Computed values

rock salt stannous telluride (SnTe) (space group No. 225) by GGA-PBEsol → linear CTE α_avg (300 K) 18.06 ppm/K, Grüneisen coefficient at a temperature of 300 K 2.055, constant-pressure heat capacity (Cp) at 300 K 50.84 J/(mol K), entropy at 298.15 K 99.70 J/(mol K); vs measured: linear thermal expansion coefficient 21 10⁻⁶/K (cubic, 270 K), heat capacity 12 cal/(mol K) (NaCl type, 300 K), standard entropy 103 J/(mol K) (cubic)
diamond-cubic germanium (Ge) (space group No. 227), under 4.5 GPa by GGA-PBEsol → linear CTE α_avg (300 K) 3.861 ppm/K, Grüneisen coefficient at a temperature of 300 K 0.581, constant-pressure heat capacity (Cp) at 300 K 22.93 J/(mol K), entropy at 298.15 K 31.49 J/(mol K); vs measured: Ge (Fd-3m) at ambient pressure: Grüneisen parameter 0.785 (295 K, from compiled thermal expansion); Ge (cubic, Fd-3m) at ambient pressure: standard entropy 31.09 J/(mol K) (298.15 K); Ge (diamond, Fd-3m) at ambient pressure: linear thermal expansion coefficient 5.8 10⁻⁶/K, heat capacity 23.2 J/(mol K) (300 K)
diamond cubic elemental silicon (Si) by GGA-PBE → linear CTE α_avg (300 K) 2.926 ppm/K, Grüneisen coefficient at a temperature of 300 K 0.480, constant-pressure heat capacity (Cp) at 300 K 20.08 J/(mol K), entropy at 298.15 K 19.51 J/(mol K); vs measured: linear thermal expansion coefficient 2.616 10⁻⁶/K (300 K, handbook value), Grüneisen parameter 0.44 (298 K, heat capacity taken from Debye model, expansion and bulk modulus), heat capacity 19 J/(mol K) (diamond cubic, 298 K), standard entropy 4.5 cal/(mol K) (cubic)
rock salt potassium fluoride (KF) by PET-OMAD-S (machine-learned potential) → linear CTE α_avg (300 K) 38.14 ppm/K, Grüneisen coefficient at a temperature of 300 K 1.712, constant-pressure heat capacity (Cp) at 300 K 50.18 J/(mol K), entropy at 298.15 K 68.24 J/(mol K); vs measured: linear thermal expansion coefficient 31.2 10⁻⁶/K (rocksalt, 293 K), Grüneisen parameter 1.45 (298.15 K, thermodynamic), heat capacity 49.04 J/(mol K) (298 K), standard entropy 66.6 J/(mol K) (298 K)
rock-salt SnAs (space group Fm-3m) by PET-OMAD-S (machine-learned potential) → linear CTE α_avg (300 K) 18.35 ppm/K, Grüneisen coefficient at a temperature of 300 K 2.193, constant-pressure heat capacity (Cp) at 300 K 50.54 J/(mol K), entropy at 298.15 K 88.02 J/(mol K)
B2 AuY (space group No. 221) by GGA-PBEsol → linear CTE α_avg (300 K) 13.46 ppm/K, Grüneisen coefficient at a temperature of 300 K 2.100, constant-pressure heat capacity (Cp) at 300 K 51.10 J/(mol K), entropy at 298.15 K 101.94 J/(mol K)
fcc aluminium (Al) by GGA-PBE → linear CTE α_avg (300 K) 20.79 ppm/K, Grüneisen coefficient at a temperature of 300 K 2.105, constant-pressure heat capacity (Cp) at 300 K 24.01 J/(mol K), entropy at 298.15 K 27.47 J/(mol K); vs measured: linear thermal expansion coefficient 23.6 10⁻⁶/K (wrought), Grüneisen parameter 2.16 (ambient density, from static thermodynamic data), heat capacity 24.3 J/(mol K) (fcc, 298 K), standard entropy 28.33 J/(mol K) (298.15 K)
CuIr3 (space group Pm-3m) by GGA-PBEsol → linear CTE α_avg (300 K) 8.526 ppm/K, Grüneisen coefficient at a temperature of 300 K 2.697, constant-pressure heat capacity (Cp) at 300 K 101.84 J/(mol K), entropy at 298.15 K 154.00 J/(mol K)
AgTlY₂ (space group No. 225) by GGA-PBEsol → linear CTE α_avg (300 K) 13.13 ppm/K, Grüneisen coefficient at a temperature of 300 K 1.642, constant-pressure heat capacity (Cp) at 300 K 102.04 J/(mol K), entropy at 298.15 K 196.36 J/(mol K)
zinc-blende GaAs (space group F-43m), at 6 GPa by GGA-PBEsol → linear CTE α_avg (300 K) 3.192 ppm/K, Grüneisen coefficient at a temperature of 300 K 0.510, constant-pressure heat capacity (Cp) at 300 K 45.94 J/(mol K), entropy at 298.15 K 64.08 J/(mol K); vs measured: GaAs (F-43m): linear thermal expansion coefficient 5.8 10⁻⁶/K (undoped); GaAs (F-43m) at ambient pressure: Grüneisen parameter 0.75 (high-temperature value, thermal expansion), standard entropy 15.34 cal/(mol K) (single crystal, 298 K); GaAs (zincblende, F-43m) at ambient pressure: heat capacity 50.6 J/(mol K) (300 K)
KI (space group Fm-3m) by GGA-PBEsol → linear CTE α_avg (300 K) 41.58 ppm/K, Grüneisen coefficient at a temperature of 300 K 1.605, constant-pressure heat capacity (Cp) at 300 K 52.24 J/(mol K), entropy at 298.15 K 106.86 J/(mol K); vs measured: linear thermal expansion coefficient 37.9 10⁻⁶/K (295 K, compiled room-temperature measurements), Grüneisen parameter 1.63 (298.15 K, thermodynamic), heat capacity 52.8 J/(mol K) (300 K), standard entropy 106.32 J/(mol K) (298.15 K)
cubic tantalum(IV) carbide (TaC) by GGA-PBEsol → linear CTE α_avg (300 K) 5.170 ppm/K, Grüneisen coefficient at a temperature of 300 K 1.919, constant-pressure heat capacity (Cp) at 300 K 37.26 J/(mol K), entropy at 298.15 K 40.78 J/(mol K); vs measured: linear thermal expansion coefficient 6.67 10⁻⁶/K (298 to 1273 K), heat capacity 36.6 J/(mol K) (cubic), standard entropy 42.258 J/(mol K) (298 K)
LaSnPb2 (space group P4/mmm) by PET-OMAD-S (machine-learned potential) → linear CTE α_avg (300 K) 22.85 ppm/K, Grüneisen coefficient at a temperature of 300 K 2.301, constant-pressure heat capacity (Cp) at 300 K 103.44 J/(mol K), entropy at 298.15 K 216.96 J/(mol K)
rock salt rubidium bromide (RbBr) by GGA-PBEsol → linear CTE α_avg (300 K) 39.77 ppm/K, Grüneisen coefficient at a temperature of 300 K 1.635, constant-pressure heat capacity (Cp) at 300 K 52.28 J/(mol K), entropy at 298.15 K 108.18 J/(mol K); vs measured: linear thermal expansion coefficient 38 10⁻⁶/K (NaCl type), Grüneisen parameter 1.46 (NaCl structure, high-temperature limit), heat capacity 52.8 J/(mol K) (fcc, 298 K), standard entropy 110 J/(mol K) (298.15 K, evaluated compilation)
C (space group Fd-3m) by GGA-PBE → linear CTE α_avg (300 K) 1.099 ppm/K, Grüneisen coefficient at a temperature of 300 K 0.768, constant-pressure heat capacity (Cp) at 300 K 6.383 J/(mol K), entropy at 298.15 K 2.423 J/(mol K); vs measured: linear thermal expansion coefficient 1 10⁻⁶/K (diamond, 298 K), Grüneisen parameter 1.1 (diamond, 298 K, from expansion), heat capacity 6.23 J/(mol K) (diamond), standard entropy 2.4 J/(mol K) (diamond, 298 K)
B2 TlY by GGA-PBEsol → linear CTE α_avg (300 K) 16.71 ppm/K, Grüneisen coefficient at a temperature of 300 K 1.934, constant-pressure heat capacity (Cp) at 300 K 51.38 J/(mol K), entropy at 298.15 K 99.12 J/(mol K)